Calculations on Sb substituting for Bi in Cu2BiO4 [C2/c] (1 in 4) with PBEsol+DMFT yield a largest lasting moment of a d shell in the paramagnet of 0.750 μB and a largest instantaneous moment of a d shell of 0.921 μB.
Calculations on Sr$_{2}$SnGe$_{2}$ [P4/mbm, no. 127] with DFT-r2SCAN yield an electrons per atom (filled shells, Sn 5s) of 1.7, a band centre from the Fermi level (filled shells, Sn 5s) of -6.75 eV, an electrons per atom (filled shells, Sn 5p) of 2.9, a band centre from the Fermi level (filled shells, Sn 5p) of -2.09 eV, an electrons per atom (filled shells, Ge 4s) of 1.6 and a band centre from the Fermi level (filled shells, Ge 4s) of -8.02 eV.
With DFT-r2SCAN, we obtain for PrGeSi [Imma, no. 74] an elastic constant (C44) of 9.9 GPa, an elastic constant (C55) of 18.1 GPa and an elastic constant (C66) of 52.9 GPa.
Calculations on Zn substituting for Co in CsCo2Se2 [I4/mmm] (25% Zn) with DFT-PBEsol yield a density of states within about 0.4 eV of the Fermi level of 0.762 states/eV per atom, a spin polarisation near the Fermi level of -39.58 %, a net spin moment of the cell of 6.001 μB and a largest spin moment on one atom of 1.711 μB.
With optB88-vdW, we obtain for SiSeH$_{2}$ [Cm, no. 8] (remark: without LO-TO splitting) a top optical phonon of 4141 cm⁻¹.
Calculations on SrTb$_{3}$Sc$_{2}$Mg$_{2}$Ge$_{4}$H$_{3}$ [P4/nmm, no. 129] with DFT-r2SCAN (remark: 4f moments left out) yield a net moment of 0.00 μB per atom.
With DFT-r2SCAN, we obtain for Hf$_{2}$FeCo [P4/mmm, no. 123] a net moment of 0.29 μB per atom.
With DFT-HSE06, we obtain for interstitial Te in Mg2TeSe [P3m1] a transition level above valence band (+2/+1) of 0.29 eV, a transition level below conduction band (+2/+1) of 2.37 eV, a transition level above valence band (+1/0) of 0.50 eV and a transition level below conduction band (+1/0) of 2.17 eV.
Calculations on tricalcium disilicate [Ima2, no. 46] with GW (G0W0 from r2SCAN) yield a calculated least direct gap of 7.81 eV, a quasiparticle weight at valence top of 0.80 and a quasiparticle weight at conduction bottom of 0.87.
With DFT-r2SCAN, we obtain for rock-salt columbium carbide [Fm$\bar{3}$m, no. 225] a mean Bader charge (Nb) of 1.85 e and a mean Bader charge (C) of -1.85 e.
Calculations on Mn$_{2}$N$_{3}$ [Cmc2$_{1}$, no. 36] with DFT-r2SCAN (remark: the magnetic order is undecided) yield a largest atomic moment of 2.04 μB, a magnetisation of 0.00 T, a size of the spin polarisation at Fermi level of 0.00 % and a lead of parallel spins over the best other order of -2 meV per magnetic atom.
Calculations on a Ta$_{4}$AlC$_{3}$(0001) [P6$_{3}$/mmc] contact on FeBO$_{3}$(0001) [R$\bar{3}$c] with r2SCAN+rVV10 with HSE06 band edges (remark: this method failed a lab check: a barrier's change between two metals on one substrate) yield an electron barrier of 0.99 eV and a hole barrier of 2.74 eV.
Calculations on xenotime terbium(III) phosphate with vdW-DF-cx yield a bulk modulus of 150 GPa.
With r2SCAN+rVV10, we obtain for the C$_{22}$H$_{24}$CuN$_{4}$O$_{4}$ (1 1 $\bar{1}$) surface [P$\bar{1}$, no. 2] (top layer O (out of CONH), then a half-occupied layer of C$_{2}$O$_{2}$H$_{4}$, 2 C, CH$_{3}$, CNH (out of CONH) and CH, from the bulk band edges) a surface ionization energy of 6.40 eV.
With MACE-MPA-0 (machine-learned potential), we obtain for Zr$_{2}$InC MAX phase a bulk modulus of 126 GPa. Experimentally, it has a bulk modulus of 127 GPa (211 MAX phase, hexagonal, powder, high-pressure XRD in DAC).
Calculations on the InTeS (0 1 0) surface [P2$_{1}$/c, no. 14] (top layer a half-occupied layer of S, then InTe, from the bulk band edges) with r2SCAN+rVV10 yield a surface ionization energy of 5.00 eV.
Calculations on Fe2SiO4 [R-3] with r2SCAN+U yield a mean phonon frequency (Fe) of 207 cm-1, a mean phonon frequency (Si) of 562 cm-1 and a mean phonon frequency (O) of 475 cm-1.
With r2SCAN+rVV10, we obtain for La$_{6}$IrP$_{2}$Se$_{3}$ [C2/m, no. 12] (remark: metallic, and in good metals electrons carry most of the heat) a bulk over shear modulus of 1.93, a longitudinal sound speed of 4.37 km/s, a transverse sound speed of 2.42 km/s, a mean sound speed of 2.69 km/s, a Debye temperature of 265 K and a minimum lattice thermal conductivity of 0.56 W/(m K).
With DFT-r2SCAN, we obtain for a HfSi/InAs(100) stack an interface energy of 0.648 J/m².
Calculations on cubic rubidium lead trichloride with DFT-r2SCAN yield a density of 3.67 g/cm³, an energy above competing phases of 61 meV/atom and a cohesive energy of 3.19 eV/atom.
Calculations on Ba2SrCaC4O12 [Pm, No. 6] with r2SCAN+rVV10 yield an energy of formation of -2.49 eV per atom.
Calculations on TaSbO5 [C2/c] with DFT-r2SCAN yield an electrons per atom (filled shells, Ta 5d) of 2.3, a band centre from the valence band top (filled shells, Ta 5d) of -4.05 eV, an electrons per atom (filled shells, Sb 5s) of 0.6, a band centre from the valence band top (filled shells, Sb 5s) of -8.80 eV, an electrons per atom (filled shells, Sb 5p) of 1.0 and a band centre from the valence band top (filled shells, Sb 5p) of -5.48 eV.
With r2SCAN+rVV10, we obtain for C22H20F4I2N4O2 [P-1] a calculated least direct gap with spin-orbit coupling of 3.45 eV.
With r2SCAN + spin-orbit coupling, we obtain for conduction electrons in Hg$_{4}$TeSe$_{2}$S [I$\bar{4}$2m, no. 121] (remark: The undoped crystal's own electrons and holes change the coefficient by 10 μV/K or more up to 10¹⁸ per cm³ at 300 K, up to 10¹⁹ at 600 K and up to 10¹⁹ at 900 K, and the second set's often at heavier doping and lower temperature too. Those values hang on the gap, and on giving electrons and holes the same relaxation time. r2SCAN usually makes a gap too narrow. HSE06 gives these bands a gap of 0.03 eV) a highest power factor over relaxation time (300 K) of 1.1 ×10¹⁰ W/(m K² s), a highest power factor over relaxation time (600 K) of 2.8 ×10¹⁰ W/(m K² s) and a highest power factor over relaxation time (900 K) of 5.4 ×10¹⁰ W/(m K² s).
Calculations on KMnPaSe$_{4}$ [P2$_{1}$/m, no. 11] with r2SCAN+rVV10 yield a nearest neighbours (Mn–Se) of 2.42 Å, a nearest neighbours (Pa–Se) of 2.78 Å and a nearest neighbours (K–Se) of 3.13 Å.
Calculations on Ba$_{2}$ZnF$_{6}$ [I4/mmm, no. 139] with DFT-r2SCAN yield a shear modulus of 30 GPa and a Young's modulus of 79 GPa.
Calculations on LuNb2Al4 [I4/mmm] (+1% biaxial strain in the (001) plane) with PET-MAD-S 1.6 (machine-learned potential) yield a volume of 18.3 Å³ per atom.
Calculations on BeSiAsP [Cc] with DFT-r2SCAN yield a mean phonon frequency (Be) of 500 cm-1, a mean phonon frequency (Si) of 361 cm-1, a mean phonon frequency (As) of 189 cm-1 and a mean phonon frequency (P) of 318 cm-1.
With B3LYP, we obtain for beta-silver monoiodide [P6$_{3}$mc, no. 186] an elastic constant C33 of 35.8 GPa, an elastic constant C44 of 5.4 GPa and an elastic constant C66 of 6.0 GPa. In experiments on it, the C33 is 35.4 GPa (wurtzite, 298 K), the C44 is 3.73 GPa (β, single crystal, 298 K, constant electric field) and the C66 is 3.99 GPa (wurtzite, 298 K).
With r2SCAN + spin-orbit coupling, we obtain for Ni$_{15}$CuSn$_{4}$ [P4/mmm, no. 123] a spin magnetisation of 0.15 T.
With DFT-r2SCAN, we obtain for Pd6Pt2Sb [Immm] a states at the Fermi level per eV per atom of its element (Pd 4d) of 0.90, a states at the Fermi level per eV per atom of its element (Pt 5d) of 1.38, a states at the Fermi level per eV per atom of its element (Sb 5s) of 0.099 and a states at the Fermi level per eV per atom of its element (Sb 5p) of 0.23.
Calculations on FeCu$_{3}$ [P4/mmm, no. 123] with DFT-r2SCAN yield a states at the Fermi level of 0.45 per eV per atom.